{"formula": "CdAs", "sg": "Pbca", "case": "temperature: 300", "xc": "Boltzmann equation in PET-MAD, on a structure that the potential relaxed and DFT didn't", "MLIP-BTE ⟨κ_lat⟩ at 300 K [W/(m K)]": 1.42, "κ_L along the highest-κ_L direction (BTE, MLIP, 300 K) [W/(m K)]": 1.59, "lattice thermal conductivity along the least conductive direction at 300 K (BTE, machine-learned potential) [W/(m K)]": 1.27, "κ_ph anisotropy ratio (max/min, 300 K, MLFF + BTE)": 1.25, "average isotopically pure lattice thermal conductivity at 300 K (BTE, machine-learning potential) [W/(m K)]": 1.42, "mean relative phonon linewidth at 300 K (BTE, machine-learning potential) [%]": 3.61}
{"formula": "Ga2Al4O9", "sg": "C2/m", "case": "temperature: 300", "xc": "Boltzmann equation in PET-MAD, on a structure that the potential relaxed and DFT didn't", "MLIP-BTE ⟨κ_lat⟩ at 300 K [W/(m K)]": 14.96, "average isotopically pure lattice thermal conductivity at 300 K (BTE, machine-learning potential) [W/(m K)]": 15.06, "mean relative phonon linewidth at 300 K (BTE, machine-learning potential) [%]": 1.15, "off-diagonal fraction κ_OD/κ_L at 300 K (phonon Boltzmann transport, MLFF) [%]": 5.07, "relative weight of the four-phonon channel in the scattering of phonons that carry heat, from MLIP-based Boltzmann transport at 300 K [%]": 3.9, "phonon MFP at 50% of cumulative κ_L at 300 K from the Boltzmann transport equation with an MLIP [nm]": 57.5}
{"formula": "rutile GeO2", "case": "temperature: 300, grain: 20", "experiment": "GeO2 (P42/mnm): thermal conductivity 52.9 W/(m K) (film, 1100 nm, along c, 300 K, time-domain thermoreflectance)", "xc": "Boltzmann equation in PET-MAD, on a structure that the potential relaxed and DFT didn't", "MLIP-BTE ⟨κ_lat⟩ at 300 K [W/(m K)]": 44.53, "κ_L along the highest-κ_L direction (BTE, MLIP, 300 K) [W/(m K)]": 58.71, "lattice thermal conductivity along the least conductive direction at 300 K (BTE, machine-learned potential) [W/(m K)]": 37.44, "κ_ph anisotropy ratio (max/min, 300 K, MLFF + BTE)": 1.57, "average isotopically pure lattice thermal conductivity at 300 K (BTE, machine-learning potential) [W/(m K)]": 47.00, "mean relative phonon linewidth at 300 K (BTE, machine-learning potential) [%]": 0.86}
{"formula": "Zn2P2O7", "sg": "C2/c", "case": "temperature: 300", "xc": "Boltzmann equation in PET-MAD, on a structure that the potential relaxed and DFT didn't", "MLIP-BTE ⟨κ_lat⟩ at 300 K [W/(m K)]": 2.55, "κ_L along the highest-κ_L direction (BTE, MLIP, 300 K) [W/(m K)]": 3.06, "lattice thermal conductivity along the least conductive direction at 300 K (BTE, machine-learned potential) [W/(m K)]": 2.08, "κ_ph anisotropy ratio (max/min, 300 K, MLFF + BTE)": 1.47, "average isotopically pure lattice thermal conductivity at 300 K (BTE, machine-learning potential) [W/(m K)]": 2.56, "mean relative phonon linewidth at 300 K (BTE, machine-learning potential) [%]": 2.60}
{"formula": "MgB2O4", "sg": "C2/c", "case": "temperature: 300", "xc": "Boltzmann equation in PET-MAD, on a structure that the potential relaxed and DFT didn't", "MLIP-BTE ⟨κ_lat⟩ at 300 K [W/(m K)]": 18.02, "κ_L along the highest-κ_L direction (BTE, MLIP, 300 K) [W/(m K)]": 26.49, "lattice thermal conductivity along the least conductive direction at 300 K (BTE, machine-learned potential) [W/(m K)]": 10.79, "κ_ph anisotropy ratio (max/min, 300 K, MLFF + BTE)": 2.45, "average isotopically pure lattice thermal conductivity at 300 K (BTE, machine-learning potential) [W/(m K)]": 18.50, "mean relative phonon linewidth at 300 K (BTE, machine-learning potential) [%]": 1.00}
{"formula": "PdNiO2", "sg": "Pmmm", "case": "temperature: 300", "xc": "Boltzmann equation in PET-MAD, on a structure that the potential relaxed and DFT didn't", "remark": "without scattering by electrons", "MLIP-BTE ⟨κ_lat⟩ at 300 K [W/(m K)]": 108.87, "κ_L along the highest-κ_L direction (BTE, MLIP, 300 K) [W/(m K)]": 128.54, "lattice thermal conductivity along the least conductive direction at 300 K (BTE, machine-learned potential) [W/(m K)]": 98.96, "κ_ph anisotropy ratio (max/min, 300 K, MLFF + BTE)": 1.30, "average isotopically pure lattice thermal conductivity at 300 K (BTE, machine-learning potential) [W/(m K)]": 125.83, "lattice thermal conductivity κ_a at 300 K (Boltzmann transport, ML potential) [W/(m K)]": 128.54}